At the r2SCAN level, δ-hafnium(III) nitride shows a ħω_p of 9.3 eV, a ⟨v_F²⟩^(1/2) of 1.14 ×10⁶ m/s, an electron–phonon coupling-weighted log-average phonon energy ħω_log of 22 meV, a coupling-weighted RMS phonon energy of 35 meV, a product λ⟨ω²⟩ of electron-phonon coupling strength and mean-square phonon energy of 1200 meV² and a phonon energy at 50% of the integrated e-ph coupling strength λ of 17 meV. In the lab, HfN (Fm-3m) shows a plasma energy of 8.09 eV (film, 295 K, Drude-Lorentz fit to published optical spectra).
According to r2SCAN, Na3TbHfO5 (space group P4/nmm) (remark: 4f levels left out) has a calculated Eg^dir of 2.23 eV.
According to r2SCAN, DyTl (space group Pm3̄m) has a modulus of elasticity in shear of 20 GPa and a modulus of elasticity of 54 GPa.
According to HSE06+SOC, holes in the valence band of BiClO₂Sr (space group Cmcm) has a maximum S²σ/τ at 300 K of 13 ×10¹⁰ W/(m K² s), a maximum S²σ/τ at 600 K of 22 ×10¹⁰ W/(m K² s) and a maximum S²σ/τ at 900 K of 29 ×10¹⁰ W/(m K² s).
At the r²SCAN+rVV10 level, BaHgNpBr6 (space group P312) shows a ΔE_hull of 191 meV atom⁻¹, a cohesive energy per atom of 3.50 eV/atom, a calculated density of 4.70 g/cc and a heat of formation with spin-orbit effects included of -1.624 eV/atom.
According to r2SCAN, CaCu3PdZn2 (space group Fmm2) (+1.6% biaxial strain in the (001) plane, other dimensions held) has an energy difference ΔE with respect to the unstrained lattice of 5.350 meV atom⁻¹ and a mean biaxial stress (tension positive) of 3.477 GPa.
According to a learned potential, a-La₂₃.₄Si₁₆.₃O₄₅.₉N₁₄.₅ has a mass density (ρ) of 5.107 g/cc, a number density of atoms of 66.233 atoms/nm³ and a coordination number averaged over all cations of 5.805.
At the PBEsol level, ordered Cs₀.₅Rb₀.₅NaZr₀.₅Ti₀.₅O₃ (space group Amm2) shows an electron effective mass of 1.33 m_0.